Calculated properties

cubic mercury(II) telluride (F-43m) by LAK (remark: without LO-TO splitting) -> highest zone-center phonon 83 cm⁻¹; vs measured: HgTe (zinc blende, F-43m): highest zone-centre phonon = 116 cm⁻¹ (film, 1.5 K, resonant Raman scattering)
monoclinic lutetium nickelate (P2<sub>1</sub>/c) by r2SCAN+U -> mean linear thermal expansion at 300 K 8.4 ppm/K, mean linear thermal expansion from 300 to 1000 K 10.0 ppm/K, fully quasi harmonic thermal expansion at 300 K 8.8 ppm/K, mean Gruneisen parameter at 300 K 1.57, thermal pressure at 300 K 4.9 MPa/K, zero point swelling 0.79 % of volume
cubic Cu<sub>6</sub>SnO<sub>8</sub> (Fm-3m) by r2SCAN+U -> energy above hull 57 meV/atom, density 5.41 g/cm³, formation energy with spin-orbit coupling -0.986 eV/atom
orthorhombic CrNiRhPt (Pmmm) by r2SCAN+SOC -> spin magnetisation 0.32 T